Simulation summary

Compound & Space group & System & Functional & Remark & Result & measured \\
\hline
BiThO₃(IO₃) & Pc & - & hybrid DFT (HSE06) & - & calculated Eg 3.7 eV & - \\
KFeO2 & P212121 & - & r2SCAN+U+rVV10 & - & highest magnetic moment on any atom 3.67 μ_B; magnetization 0.00 T; ferromagnetic stabilization energy relative to the lowest competing magnetic order -307.6 meV per magnetic atom & KFeO2 (Pbca): ordered moment 3.91 μB (for Fe, neutron powder diffraction) \\
ordered NaBr₀.₂₅Cl₀.₇₅ & Pm3̄m & - & DFT (PBE) & - & hole eff. mass (directional harmonic avg.) 1.185 m_0 & - \\
Ga₂Se₅ & P1̄ & - & DFT (r2SCAN) & - & r2SCAN starting-point direct band gap 1.90 eV & - \\
B2CO & I-4m2 & - & DFT (r2SCAN) & - & density 2.49 g/cm^3; signed distance to the hull of all other phases (positive above) 220 meV atom⁻¹; cohesive energy 6.61 eV/atom & - \\
ScAu₂ & I4/mmm & - & DFT (r2SCAN) & - & density 13.27 g/cm^3; cohesive energy 4.50 eV/atom; total density of states (TDOS) at EF 0.34 per eV per atom & - \\
MoSeTe & R3m & free-standing 2D crystal, 3 layers & DFT (LDA) & - & cleaving energy 0.3 J m⁻² & - \\
KCON & R3̄c & - & DFT (r2SCAN) & - & maximum zone-center phonon frequency without the nonanalytic correction 1556 cm⁻¹; position of the strongest Raman peak between 120 and 400 cm⁻¹ 127 cm⁻¹; Raman efficiency of the most intense line between 120 and 400 cm⁻¹ 72.5 10⁻⁹ per cm and steradian; total Raman scattering efficiency in the 120–400 cm⁻¹ range (excluding LO modes) 102.9 10⁻⁹ per cm and steradian; area of the most intense Raman band in the 120–400 cm⁻¹ range as a percentage of the full-spectrum area 34 % & - \\
1.3 µm of InP, doped to 1.5e16 cm⁻³ & - & - & PBE bands matched to HSE06, with golden-rule ionisation and PBE phonon scattering in an energy-diffusion equation & - & field at which the hole impact ionization coefficient reaches 10⁴ cm⁻¹ 0.392 MV/cm & - \\
MgCN₂ & P6₃/mmc & - & DFT (r2SCAN) & - & formation enthalpy -0.8 eV/atom & MgCN2 (R-3m): formation enthalpy -60.3 kcal/mol, or -0.654 eV/atom (298 K) \\
lanarkite-type Pb₂O(SeO₄) & - & hydrogen at an interstitial site (Hᵢ) & the study of a defect (r2SCAN, against HSE06's band edges, with one trapped carrier's self-interaction removed) & - & formation energy of the defect with the Fermi level at mid-gap, under growth conditions that favour it 0.88 eV & - \\
Si₂P₂S (010) surface & Cmc2₁ & 9.4 Å film & DFT (PBE) & - & surface electron affinity χ 4.2 eV & - \\
UBeB₁₂ & F4̄3m & - & DFT (r2SCAN) & - & volume per atom 8 A^3/atom & - \\
Sc₃IF₈ & Amm2 & - & DFT (r2SCAN) & without LO-TO splitting & highest-frequency Γ mode without LO–TO splitting 597 cm⁻¹ & - \\
tetragonal GeS₂ & I4̄2d & - & DFT (LDA) & - & volume per atom 22 A^3/atom & volume 22.88 Å³/atom (diffraction) \\
CsCl-type RuAl & - & +1.6% uniaxial strain along [110] & revPBE & - & average DOS within approximately ±0.2 eV of the Fermi level 0.826 states/eV per atom; Fermi-surface average of vF 5.344 10⁵ m/s; direction-averaged Drude plasma frequency 7.545 eV; orientation-averaged ρλ product 5.724 10⁻¹⁶ Ω m²; E_strain 2.870 meV atom⁻¹; applied uniaxial stress (σ > 0 for tension) 4.304 GPa & - \\
KGaS2 & I-42d & gap: HSE06, wavelength: 1064, thickness: 500 & PBE with independent particles and HSE06's gap, at long wavelengths & - & n(0) (IPA) 2.12; long-wavelength birefringence in the independent-particle approximation 0.108 & - \\
CaReO₃ & C222₁ & - & DFT (r2SCAN) & - & density 7.45 g/cm^3; cohesive energy 5.86 eV/atom & - \\
KCO₃ & P1̄ & - & DFT (r2SCAN) & - & density 2.12 g/cm^3; cohesive energy 4.93 eV/atom & - \\
half-Heusler LiMgP & - & - & a fit to the RPA's screening (on r2SCAN's bands) & - & range-separation parameter 1.15 Å⁻¹ & - \\
wurtzite ZnO & P63mc & -2.25% biaxial strain in the (0001) plane & rigid-ion Morse (force field) & - & volume per atom 11 A^3/atom & unstrained ZnO (P63mc): volume 11.90 Å³/atom (293 K, diffraction) \\
MnFeO₂(OH)₂ & Fdd2 & - & DFT (r2SCAN) & - & magnetic moment per atom 0.0 μB/atom & - \\
antifluorite Na₂Se & - & - & DFT (PBEsol) & - & cell length a 6.781 Å; density 2.662 g/cm^3; mean nearest-neighbor separation 2.936 Å; shortest Se–neighbor distance in the first coordination shell 2.936 Å; longest Se bond length in the first coordination shell 2.936 Å & a = 6.823 Å (antifluorite), density 2.625 g/cm³ (283 K) \\
SnIn₂ & Fm3̄m & - & DFT (PBEsol) & - & density 6.434 g/cm^3; mean nearest-neighbor separation 3.079 Å; cell length a 7.111 Å; mean bond length between the Sn site and its 8 nearest neighbours 3.079 Å & - \\
PbCl₂F₂ & I4/mmm & - & r2SCAN+rVV10 & - & volume per atom 26 A^3/atom & - \\
InPbTe & R3̄m & at 1.5 GPa & rev-vdW-DF2 & - & relative volume change -5.248 % & - \\
Pd2ZrIn & Fm-3m & (111) surface & DFT (r2SCAN) & - & surface energy σ 1.6 J m⁻² & - \\
MgCaO₂ & R3̄m & - & DFT (PBE) & - & calculated Eg (direct) 4.059 eV & - \\
ZrSe₂ & Pnnm & - & DFT (PBE) & - & formation enthalpy -1.2 eV/atom & - \\
CoWCl₅ & C2/m & - & r2SCAN+U & - & density 4.08 g/cm^3; signed distance to the hull of all other phases (positive above) 19 meV atom⁻¹ & - \\
BaEr₂CoO₅ & Immm & - & DFT (PBE) & 4f moments left out & highest magnetic moment on any atom 1.92 μ_B; magnetization 0.00 T; abs(P(EF)) 0.0 %; ferromagnetic stabilization energy relative to the lowest competing magnetic order -7 meV per magnetic atom & - \\
BiAlO₃ & R3m & +1% biaxial strain in the (0001) plane & revPBE & - & hole eff. mass (directional harmonic avg.) 1.405 m_0 & - \\